DFT results

Formula	Space group	Case	Theory	Remark	Result	experiment
GaBP2	Pm	neutral gallium-on-boron antisite defect (GaB) (site 1 of 3), 24-atom cell	r2SCANh	-	theoretical largest energy gap near the Fermi level 1.144 eV; theoretical electronic gap between occupied and empty levels 1.144 eV	-
GeBiTe3	P-31m	-	HSE06+D3(BJ)	-	theoretical largest energy gap near the Fermi level 0.942 eV; theoretical electronic gap between occupied and empty levels 0.942 eV	-
Ge2Si13C	Cm	substitutional phosphorus on the silicon site (PSi) (site 13 of 13), 1 in 39	DFT-HSE06	-	theoretical largest energy gap near the Fermi level 0.422 eV; theoretical electronic gap between occupied and empty levels 0.000 eV	-
CsCaN3O6	R3	-	DFT-HSE06	-	theoretical largest energy gap near the Fermi level 4.673 eV; theoretical electronic gap between occupied and empty levels 4.673 eV	-
SrGe2I6	-	sheet	HSE12s	-	theoretical largest energy gap near the Fermi level 3.018 eV; theoretical electronic gap between occupied and empty levels 3.018 eV	-
CaGe2O5	Pbam	Zn substituting for Ge (6-fold site), 1 in 8	r2SCANh	-	theoretical largest energy gap near the Fermi level 2.978 eV; theoretical electronic gap between occupied and empty levels 0.627 eV; total spin magnetic moment of the cell 2 μB; maximum local spin moment 0.452 μB	-
ferroelectric lithium niobate	R3c	substitutional tin on the lithium site (SnLi), 1 in 8	DFT-HSE06	-	theoretical largest energy gap near the Fermi level 2.293 eV; theoretical electronic gap between occupied and empty levels 0.000 eV	undoped LiNbO3 (R3c): optical gap 3.78 eV
Cd3Se2Te	Fdd2	neutral Cd vacancy (site 3 of 3), 24-atom cell	DFT-HSE06	doubtful: the moment doesn't fit the electron count, so bands are partly filled on this k-mesh	theoretical largest energy gap near the Fermi level 1.044 eV; theoretical electronic gap between occupied and empty levels 0.000 eV; total spin magnetic moment of the cell 1 μB; maximum local spin moment 0.316 μB	-
Ba5Ta4O15	P-3m1	substitutional gadolinium on the barium site (GdBa) (site 1 of 3), 1 in 5	DFT-HSE06	doubtful: the k-mesh, or the interpolation on it, may be too coarse	theoretical largest energy gap near the Fermi level 4.267 eV; total spin magnetic moment of the cell 7 μB	undoped Ba5Ta4O15 (layered perovskite type, P-3m1): band gap 3.9 eV (powder)
stannite copper cadmium tin sulfide	-	substitutional cobalt on the copper site (CoCu), 1 in 8	DFT-r2SCAN	doubtful: the moment doesn't fit the electron count, so bands are partly filled on this k-mesh	theoretical largest energy gap near the Fermi level 0.258 eV; theoretical electronic gap between occupied and empty levels 0.000 eV	undoped Cu2CdSnS4 (tetragonal, I-42m): band gap 1.38 eV
ordered Mg0.25Zn0.75Se0.25Te0.75	R3m	-	DFT-HSE06	-	theoretical largest energy gap near the Fermi level 2.299 eV; theoretical electronic gap between occupied and empty levels 2.299 eV	-
CsSnSb	P3m1	substitutional bismuth on the antimony site (BiSb), 1 in 9	DFT (LDA)	-	theoretical largest energy gap near the Fermi level 0.335 eV; theoretical electronic gap between occupied and empty levels 0.335 eV	-
chalcopyrite CuBSe2	I-42d	substitutional tin on the copper site (SnCu), 1 in 8	OFR2	-	theoretical largest energy gap near the Fermi level 0.380 eV; theoretical electronic gap between occupied and empty levels 0.000 eV	-
Ba2SrB2O6	C2/m	neutral Ba interstitial, 33-atom cell	RS-DDH	-	theoretical largest energy gap near the Fermi level 4.309 eV; theoretical electronic gap between occupied and empty levels 4.309 eV	-
BaPbSn2O6	Pmm2	substitutional lanthanum on the barium site (LaBa), 1 in 4	DFT-HSE06	-	theoretical largest energy gap near the Fermi level 2.502 eV; theoretical electronic gap between occupied and empty levels 0.000 eV	-
NaGaGeS4	I-4	-	DFT-r2SCAN	-	theoretical largest energy gap near the Fermi level 3.299 eV; theoretical electronic gap between occupied and empty levels 3.299 eV	-
Mg2Cr3GaS8	R-3m	-	r2SCAN+rVV10	not the ground state	theoretical largest energy gap near the Fermi level 1.169 eV; theoretical electronic gap between occupied and empty levels 1.169 eV	-
kagome-staircase nickel orthovanadate	-	-	DFT-HSE06	-	theoretical largest energy gap near the Fermi level 3.451 eV; theoretical electronic gap between occupied and empty levels 3.451 eV; maximum local spin moment 1.702 μB	band gap 2.29 eV (Kagome staircase, single crystal, 300 K, optical absorption), ordered moment 2.4 μB (single crystal, for Ni, 0.1 K, single-crystal neutron diffraction)
ordered Cd0.5Zn0.5O	Cm	neutral vacant oxygen site (VO) (site 7 of 8), 32-atom cell	GW (G₀W₀@r2SCAN)	-	theoretical largest energy gap near the Fermi level 1.464 eV; theoretical electronic gap between occupied and empty levels 1.464 eV	-
magnesium metasilicate post-perovskite	-	substitutional selenium on the silicon site (SeSi), 25% Se	DFT-HSE06	-	theoretical largest energy gap near the Fermi level 3.077 eV; theoretical electronic gap between occupied and empty levels 3.077 eV	undoped MgSiO3 (enstatite, Pbca): band gap 8.8 eV (300 K, normal-incidence specular reflectance)
SiO2	Cmc21	neutral Ar interstitial, 24-atom cell	DFT-HSE06	-	theoretical largest energy gap near the Fermi level 7.479 eV; theoretical electronic gap between occupied and empty levels 7.479 eV	undoped SiO2 (quartz, P3121): band gap 9.0 eV (approximate)
ordered Mg0.25Zn0.75O	Pm	substitutional nitrogen on the oxygen site (NO) (site 4 of 4), 6.25% N	DFT-HSE06	doubtful	theoretical largest energy gap near the Fermi level 1.526 eV	Mg0.25Zn0.75O (alloy, P63mc): band gap 3.83 eV (film, optical absorption)
Ga4Al3Sb7	P1	neutral aluminum-on-gallium antisite defect (AlGa) (site 2 of 2), 28-atom cell	DFT-HSE06	-	theoretical largest energy gap near the Fermi level 1.406 eV; theoretical electronic gap between occupied and empty levels 1.406 eV	-
Cd3Zn2S2Te3	Imm2	neutral Cd vacancy (site 1 of 3), 30-atom cell	GW (G₀W₀@r2SCAN)	-	theoretical largest energy gap near the Fermi level 1.440 eV; theoretical electronic gap between occupied and empty levels 1.440 eV	-